Values from experiment

## Ba(AsIr)2 (I4/mmm, Z = 2, polycrystal, 295 K, powder X-ray diffraction)
Measured results
unit cell volume: 209.9 Å³

## YFeO3 (Pnma, 20 atoms per cell, diffraction)
Measured results
unit cell volume: 223.8 Å³

## CsBa2Ta3O10 (P4/mmm, Z = 1)
Measured results
unit cell volume: 247.4 Å³

## Fe5PB2 (tetragonal Cr5B3 type, I4/mcm, Z = 4, 300 K, powder XRD)
Measured results
unit cell volume: 311.7 Å³